formula	symmetry	case	functional	volume [Å³/atom]	experiment
Pd2AgGa2	P4/mbm	-	r²SCAN	15	-
tetragonal CsO2	I4/mmm	-	PET-OMat (a learned potential that was trained on PBE), at its own relaxed structure and not DFT's	25	volume 24.55 Å³/atom (diffraction)
SiGe	P63mc	-	GFN1-xTB (tight binding)	23	-
Ca2Pt5Ge3	Ibam	-	r²SCAN	19	-
Zr3Ni4Ge2Si2	Immm	+1% biaxial strain in the (010) plane	PBEsol	14	-
Sr8AsN4	C2/m	-	r²SCAN+rVV10	28	-
Zr2CuAs4	P-4m2	-1.5% biaxial strain in the (001) plane	PBEsol	18	-
Ni4Cu5Sn3	P3m1	-	PBEsol	13	-
NaMn2S4	P2/m	-	r²SCAN	20	-
InAl3N3As	Pm	-	PBEsol	14	-
YTiP2	R-3m	-	r²SCAN+SOC	19	-
Ti6CN5	R32	-	r²SCAN	10	-